Formula	Space group	Theory	Largest spin moment within a sphere [μB]	observed
Cu2FeGeS4	I-42m	r²SCAN	3.21	ordered moment = 3.5 μB (for Fe, give or take 0.3, at 4.2 K, by neutron diffraction, on a powder)